DFT results

Crystal & Space group & System & Theory & Remark & Result & experiment \\
\hline
MnSn2SbO8 & Cmmm & - & r2SCAN with spin–orbit coupling & - & orbital moments (spins along [0.02 1 0], Mn) -0.024 μB & - \\
La(OH)S & P21/m & - & DFT-r2SCAN & - & distance to the next valence band 0.11 eV & - \\
Ba$_2$AgAl & R3m & - & r2SCAN+rVV10 & - & reflectance (450 nm) 48 %; reflectance (550 nm) 60 %; reflectance (633 nm) 64 %; reflectance (650 nm) 64 % & - \\
rutile GeO$_2$ & P4$_2$/mnm & - & PET-OMat-S (machine-learned potential) & - & volume 10 Å³ per atom & volume 9.21 Å³/atom (diffraction) \\
C10H8ClCuN2S & P-1 & - & r2SCAN+rVV10 & - & energy above hull 254 meV/atom; cohesive energy 4.99 eV/atom; density 1.91 g/cm³ & - \\
SrAu2Ga2Sn & P-3m1 & - & DFT-r2SCAN & - & interband ε2 (0.5 eV) 41; interband ε2 (0.75 eV) 43; interband ε2 (1 eV) 40; interband ε2 (1.25 eV) 35; interband ε2 (1.5 eV) 23; interband ε2 (2 eV) 18 & - \\
PbVO3Cl & Pnma & holes & HSE06 with spin–orbit coupling & - & highest power factor over relaxation time (300 K) 12 ×10¹⁰ W/(m K² s); highest power factor over relaxation time (600 K) 19 ×10¹⁰ W/(m K² s); highest power factor over relaxation time (900 K) 21 ×10¹⁰ W/(m K² s) & - \\
Pb$_5$S$_2$Se$_3$ & I4/mmm & - & MACE-MPA-0 (machine-learned potential) & without LO-TO splitting & highest zone-center phonon frequency 221 cm⁻¹ & - \\
DyCuCd & P-62m & - & DFT-r2SCAN & - & unscreened plasma energy of free electrons 4.29 eV; least unscreened plasma energy over polarisations 3.71 eV; lowest plasmon 12.13 eV; sunlight absorbed by an opaque piece 38 %; daylight through a 10 nm film 26 %; width of hyperbolic range 0.00 eV & - \\
TiAgAu$_2$ & P4/mmm & - & DFT-r2SCAN & - & site moments (Ti) 0.77 μB & - \\
Pb$_2$CdSn$_3$S$_6$ & C2/m & - & DFT-PBEsol & - & lowest optical phonon at the zone centre (negative if imaginary) 27.19 cm⁻¹ & - \\
Rb$_5$UO$_5$ & C2/m & - & r2SCAN+U & - & electrons per atom (filled shells, Rb 4p) 6.0; band centre from the Fermi level (filled shells, Rb 4p) -12.34 eV; electrons per atom (filled shells, U 6d) 1.7; band centre from the Fermi level (filled shells, U 6d) -4.49 eV; electrons per atom (filled shells, U 5f) 2.4; band centre from the Fermi level (filled shells, U 5f) -3.35 eV & - \\